Simulation summary

CdCl2-type cadmium bromide, +2.4% biaxial strain in the (0001) plane
functional: PET-OMat-S+D3(BJ) (machine-learned potential)
E_strain: 5.528 meV atom⁻¹
direction-averaged in-plane stress σ_ip (positive for tension): 1.222 GPa

KLiTe (P4/nmm)
functional: r2SCAN+rVV10
ρ: 3.27 g cm⁻³
formation energy with respect to competing phases: -69 meV atom⁻¹
crystal binding energy relative to isolated atoms: 2.94 eV per atom

scheelite-type lead molybdate
functional: PET-OMAD-S (machine-learned potential)
K_0: 70 GPa
observed: bulk modulus = 70.71 GPa (298 K, adiabatic, Hill average from single-crystal elastic constants, ultrasonic pulse)

KNbB2O6 (Pna21)
functional: r2SCAN+rVV10
ρ: 3.23 g cm⁻³
formation energy with respect to competing phases: 17 meV atom⁻¹
crystal binding energy relative to isolated atoms: 6.44 eV per atom

YTiO2N (P63/mmc)
functional: r2SCAN+rVV10
average volume per atom: 12.4 A^3/atom

V6Ir6Be2Ge5 (P3m1)
functional: r²SCAN
ρ: 10.59 g cm⁻³
crystal binding energy relative to isolated atoms: 5.66 eV per atom

YWN3 (yttrium tungsten nitride) (Pna21)
functional: r²SCAN
ρ: 8.69 g cm⁻³
formation energy with respect to competing phases: 34 meV atom⁻¹
crystal binding energy relative to isolated atoms: 6.47 eV per atom

Li4H3I (Pm-3m)
functional: PET-OMAD-S (machine-learned potential)
K_0: 31 GPa

In4SbAs3 (P-43m), +1% biaxial strain in the (001) plane
functional: MACE-MPA-0 (machine-learned potential)
frequency of the lowest Γ-point optical mode (negative values denote imaginary frequencies): 48.60 cm-1

ZnMoO2Br4 (C2)
functional: r2SCAN+D4
CBM effective mass: 5.55 m_e

Y3SbO3F3 (R3m)
functional: the learned potential PET-MAD, at its own relaxed structure and not DFT's
equilibrium volume predicted by a machine-learned interatomic potential: 15.62 A^3/atom
ML-potential energy of formation for structures optimised with the same potential: -3.762 eV per atom
formation energy with respect to competing phases, with relaxations and energies from the same ML interatomic potential: 51 meV atom⁻¹

K2CuAlF6 (potassium copper aluminum fluoride) (I4/mmm)
functional: r²SCAN
formation energy: -3.03 eV per atom

Co2PtCl6 (cobalt platinum chloride) (P-3m1)
functional: r2SCAN+U
average volume per atom: 22.7 A^3/atom

LiVO3 (C2/m)
functional: r2SCAN+U
ρ: 2.32 g cm⁻³
formation energy with respect to competing phases: 22 meV atom⁻¹
observed: LiVO3 (C2/c): density = 3.005 g/cm³ (single crystal, Archimedes)

rock-salt magnesium sulfide
functional: PBE+D3(BJ)
average volume per atom: 17.1 A^3/atom
observed: volume = 17.61 Å³/atom (diffraction)

Cs2KAsCl6 (Fm-3m)
functional: HSE06
theoretical smallest valence-to-conduction band separation at the same k-point: 4.32 eV

Bi2SSeTe (R3m), freestanding sheet, 2 layers
functional: PBE+D3(BJ)
energy of cleavage: 0.45 J/m²

BiSbSe2Te (R-3m), sheet, 3 layers
functional: PBE+D3(BJ)
energy of cleavage: 0.43 J/m²

KCoO2 (potassium cobalt oxide) (P3221)
functional: r2SCAN+U
ρ: 3.49 g cm⁻³
formation energy with respect to competing phases: 37 meV atom⁻¹
observed: KCoO2 (tetragonal, P4/nmm): density = 3.65 g/cm³ (powder, directly measured, not X-ray density)

perovskite barium zirconium sulfide (Pnma), -3% biaxial strain in the (010) plane
functional: GGA-PBEsol
hole conductivity effective mass (directional harmonic mean): 0.431 m_e
E_strain: 18.11 meV atom⁻¹
direction-averaged in-plane stress σ_ip (positive for tension): -3.626 GPa

Y4Ni2RuI2 (P-3m1)
functional: r2SCAN+rVV10
ρ: 6.11 g cm⁻³
formation energy with respect to competing phases: 68 meV atom⁻¹
crystal binding energy relative to isolated atoms: 4.79 eV per atom
Fermi-level density of states: 0.77 per eV per atom

rhodium, at 20 GPa
functional: r²SCAN
average volume per atom: 13.0 A^3/atom
observed: Rh (Fm-3m) at ambient pressure: volume = 13.75 Å³/atom (diffraction)

Hf2CB (R-3m), on the lattice of Hf2CN
functional: GGA-PBEsol
basal-plane resistivity due to electron-phonon scattering at 300 K: 6.118 micro-ohm cm
phonon contribution to the c-axis resistivity at 300 K: 8.564 micro-ohm cm
dimensionless electron–phonon coupling λ_el-ph: 0.312
electronic MFP λ_e (T = 300 K): 15.06 nm

Mn3GeC (Pm-3m), no spin
functional: r²SCAN
modulus of rigidity (G): 97 GPa
E: 258 GPa

KBa2NPo (Cmcm)
functional: r²SCAN
theoretical VBM–CBM gap: 1.28 eV

cubic Ca3PCl3
functional: HSE06 with spin-orbit coupling where it matters
CBM effective mass: 0.53 m_e

Pb5Bi2S8 (lead bismuth sulfide) (P-3m1)
functional: r2SCAN+rVV10
CBM effective mass: 0.33 m_e

lithium hexafluorosilicate (P321)
functional: r2SCAN+rVV10
remark: without LO-TO splitting
highest optical phonon frequency at Γ: 807 cm-1

Ho4In2O9 (holmium indium oxide) (C2/m)
functional: r²SCAN
remark: 4f moments left out
net spin moment: 0.00 μB per atom

HfMo3N4 (hafnium molybdenum nitride) (P-6m2)
functional: GGA-PBEsol
average volume per atom: 10.2 A^3/atom

wurtzite InN (P63mc), +2.4% uniaxial strain along [11-20]
functional: GGA-PBEsol
theoretical VBM–CBM gap: 0.00 eV
observed: unstrained InN (P63mc): band gap = 0.67 eV

LaAgSb2 (lanthanum silver antimonide) (P4/nmm), at 2 GPa
functional: PET-OMAD-S (machine-learned potential)
K_0: 72 GPa
observed: LaAgSb2 (P4/nmm) at ambient pressure: bulk modulus = 74 GPa (powder, synchrotron XRD in a diamond anvil cell)